DFT results

At the r2SCAN+rVV10 level, WTe2 (space group C2/m, #12) shows a plasma frequency of 0.79 eV, a rms Fermi velocity of 2.11 ×10⁵ m/s, a resistivity times mean free path of 195 ×10⁻¹⁶ Ω m², a lowest plasma frequency of 0.32 eV, a highest plasma frequency of 0.95 eV and a resistivity times mean free path along best axis of 126 ×10⁻¹⁶ Ω m².
At the r2SCAN level, Mn2GeS4 (space group Fd-3m, #227) shows a states at the Fermi level per eV per atom of its element (Mn 3d) of 0.068, a states at the Fermi level per eV per atom of its element (Ge 4s) of 0.020, a states at the Fermi level per eV per atom of its element (Ge 4p) of 0.005 and a states at the Fermi level per eV per atom of its element (S 3p) of 0.062.
According to M06-2X, ordered InP0.5As0.25Sb0.25 (space group P3m1, #156) has a calculated band gap of 2.25 eV.
According to r2SCAN+SOC, PdMnTi2Sb2 (space group R3m, #160) has a magnetic anisotropy constant of -0.047 MJ/m³ and a magnetic anisotropy energy of -0.034 meV per magnetic atom.
At the r2SCAN+DMFT at 600 K with a fixed double counting level, Ti2Mn3Al (space group P63/mmc) (double counting: fixed, bands: r2scan, kelvin: 600) shows a magnetic ions' share of the states at the poorer edge of the gap by DMFT, taken as 0 if there is no gap or a wide band sets it of 0.00 %.
According to r2SCAN+SOC, electrons in Ba2SnTe3 (space group C2/c) has a highest power factor over relaxation time (300 K) of 20 ×10¹⁰ W/(m K² s), a highest power factor over relaxation time (600 K) of 53 ×10¹⁰ W/(m K² s) and a highest power factor over relaxation time (900 K) of 82 ×10¹⁰ W/(m K² s).
According to r2SCAN, monoclinic RbH2PO4 (space group P21/c, #14) has a bulk over shear modulus of 2.43, a longitudinal sound speed of 3.79 km/s, a transverse sound speed of 1.95 km/s, a mean sound speed of 2.18 km/s, a Debye temperature of 274 K and a minimum lattice thermal conductivity of 0.76 W/(m K).
According to r2SCAN+rVV10, NiLa4Sb5 (space group P4mm, #99) has a magnetic moment of 0.00 μB per atom.
According to r2SCAN, BaTe2O6 (space group Cmcm, #63) has an isochoric specific heat at 298 K of 0.355 J/(g K).
When SiC (P63mc) is measured, the band gap is 3.2 eV (2H). According to optB88-vdW, 2H-SiC has a calculated widest gap near the Fermi level of 2.430 eV and a calculated gap between filled and empty levels of 2.430 eV.
At the r2SCAN level, AlZnPd2Sc4 (space group R-3m, #166) shows a states at the Fermi level per eV per atom of its element (Sc 3d) of 0.71, a states at the Fermi level per eV per atom of its element (Pd 4d) of 0.25, a states at the Fermi level per eV per atom of its element (Zn 3d) of 0.009 and a states at the Fermi level per eV per atom of its element (Al 3p) of 0.41.
According to r2SCAN, Nb2Ba3O7 (space group I4/mmm, #139) has a states at the Fermi level per eV per atom of its element (Ba 5d) of 0.069, a states at the Fermi level per eV per atom of its element (Nb 4d) of 1.07 and a states at the Fermi level per eV per atom of its element (O 2p) of 0.050.
At the PET-OMAD-S (machine-learned potential) level, the MgTe2(010) surface (space group Pnnm, #58) (10.6 Å thick layer) shows a surface energy of 0.32 J/m².
According to r2SCAN shifted to the HSE06 gap, BeSrNaF5 (space group C2/c, #15) has a refractive index at long wavelengths of 1.38, an electronic permittivity of 1.92, a refractive index at 589 nm of 1.39, a birefringence at long wavelengths of 0.025, a birefringence at 589 nm of 0.025 and a Abbe number of 110.
At the r2SCAN+rVV10 level, Bi4As3 (space group R-3m, #166) shows a plasma frequency of 7.19 eV, a rms Fermi velocity of 11.1 ×10⁵ m/s, a resistivity times mean free path of 11.2 ×10⁻¹⁶ Ω m², a lowest plasma frequency of 6.83 eV, a highest plasma frequency of 7.88 eV and a resistivity times mean free path along best axis of 9.42 ×10⁻¹⁶ Ω m².
According to r2SCAN, the Ir–Si antisite pair in Ir3Si2 (space group P-3m1, #164) (charge: 0) has an energy to exchange two nearby atoms of 4.41 eV.
At the r2SCAN+rVV10 level, MnKSb (space group P4/nmm, #129) shows a shear modulus of 17.1 GPa, a Young's modulus of 42.7 GPa, a Poisson ratio of 0.25, a density of 4.13 g/cm³, a hydrostatic bulk modulus of 28.1 GPa and a universal anisotropy index of 0.78.
At the r2SCAN with HSE06 band edges level, Ti on V's site in epsilon-Ag2V4O11 (space group C2/m) (site 4i at 0.15 0 0.15, in equilibrium with the phases into which the crystal would decompose) (remark: further charges may be stable) shows a formation energy with Fermi level in mid gap of 1.23 eV.
According to r2SCAN, GdRb3Sb2O6 (space group P-3m1, #164) has an electron mass (in the ab plane) of 0.81 m_e and an electron mass (along c) of 1.5 m_e.
According to r2SCAN, the (111) surface of Ti8CN7 (space group Fm-3m) (ending in half a plane of Ti over 4 N) has a work function of 3.71 eV.
According to r2SCAN, half-Heusler LiCdP (space group F-43m) has a shear modulus of 40 GPa and a Young's modulus of 98 GPa.
In the lab, bulk MoP2 (orthorhombic Cmc21) shows a band gap of 0 eV (metallic, no gap). According to HISS, the MoP2(100) surface (space group Cmc21, #36) (4.7 Å thick layer) has a calculated band gap of 0.00 eV.
At the r2SCAN level, InMgY2 (space group P4/mmm, #123) shows a field gradient Vzz (In) of -6.57 ×10²¹ V/m², a field gradient's asymmetry (In) of 0.00, a quadrupole coupling size (In) of 123 MHz and a highest NQR line (In) of 20.4 MHz.
According to r2SCAN, RhAcSiN (space group P4/nmm, #129) has a volume of 17.4 Å³ per atom.
At the r2SCAN level, Pd2IrLa4 (space group C2/m, #12) shows a unscreened plasma energy of free electrons of 3.03 eV, a least unscreened plasma energy over polarisations of 2.57 eV, a lowest plasmon of 10.98 eV, a plasmonic quality −ε1/ε2 at 633 nm of 0.01, a sunlight absorbed by an opaque piece of 46 % and a daylight through a 10 nm film of 32 %.
According to r2SCAN+rVV10, RbI2 (space group I4/mmm, #139) has a mean on site force constant (Rb) of 23 N/m and a mean on site force constant (I) of 38 N/m.
According to PBEsol+DMFT, TiHf3Sr4O11 (space group Pm, #6) has a largest lasting moment of a d shell in the paramagnet of 0.310 μB, a largest instantaneous moment of a d shell of 1.267 μB and a mass enhancement of the quasiparticles of 1.304.
At the r2SCAN+rVV10 with HSE06 band edges level, Hf substituting for Y (HfY) in Y2Te3 (space group R-3m, #166) (remark: further charges may be stable) shows a unpaired electrons (charge +1) of 0.00 and a unpaired electrons (charge 0) of 1.
According to r2SCAN+rVV10, HfCe3Li3Se8 (space group R-3m, #166) has a volume of 25.6 Å³ per atom.
According to r2SCAN, Au5Pd6Nb (space group Cmmm, #65) has a width of hyperbolic range of 0.00 eV and a mean interband ε2 from 800 to 2500 nm of 45.
According to r2SCAN, Ga3Ni8ZrMg3Ge (space group Pm-3m, #221) (remark: the magnetic order is undecided) has a largest atomic moment of 0.19 μB, a magnetisation of 0.00 T, a size of the spin polarisation at Fermi level of 0.00 % and a lead of parallel spins over the best other order of -1 meV per magnetic atom.
According to r2SCAN, CuLaAsP (space group I4/mmm, #139) has a states at the Fermi level per eV per atom of its element (La 5d) of 0.12, a states at the Fermi level per eV per atom of its element (La 4f) of 0.052, a states at the Fermi level per eV per atom of its element (Cu 3d) of 0.093, a states at the Fermi level per eV per atom of its element (As 4s) of 0.031, a states at the Fermi level per eV per atom of its element (As 4p) of 0.27 and a states at the Fermi level per eV per atom of its element (P 3p) of 0.19.